compound; symmetry; case; theory; remark; result; measured
Ni2Lu Laves phase; Fd-3m; -; revPBE; -; density of states within about 0.2 eV of the Fermi level 0.709 states/eV per atom; -
NiPdGe; Pmn2_1; -; MACE-MPA-0 (machine-learned potential); -; volume 13.8 Å³ per atom; -
NaCu3O2; Ibam; -; r2SCAN; -; net magnetic moment 0.00 μB per atom; -
SnLi2Ge; I4/mmm; -; r2SCAN; -; volume 18.1 Å³ per atom; -
MnCs2F6; Fm-3m; -; r2SCAN; -; "density 4.04 g/cm³; energy above competing phases -65 meV/atom; cohesive energy 4.12 eV/atom"; density = 4.068 g/cm³ (K2PtCl6 type, X-ray density)
HfZr2RuN2; Amm2; -; SevenNet-l3i5 (machine-learned potential); without LO-TO splitting; highest zone-center phonon frequency 552 cm⁻¹; -
Co2O3; C2/m; -; r²SCAN+U+rVV10; -; exfoliation energy 28.8 meV/Å²; -
SnGeSi2O8; C2; -2% uniaxial strain along [100]; PBE; -; "hole mass (harmonic mean over directions) 3.546 m_e; energy relative to the unstrained cell 0.766 meV/atom; uniaxial stress, positive in tension -0.583 GPa"; -
monoclinic CrCl3; -; -; r²SCAN+U+rVV10; -; formation energy -1.43 eV per atom; formation enthalpy = -560 kJ/mol (monoclinic)
CuSr2O3; Immm; -; PBEsol; -; volume 14.3 Å³ per atom; volume = 14.54 Å³/atom (diffraction)
InO2H; Pmn2_1; -; HSE06; -; formation energy -1.43 eV per atom; -
pyrochlore Y2Ge2O7; -; -; r²SCAN, averaged at 300 K; -; mean hole mass 2.58 mₑ; -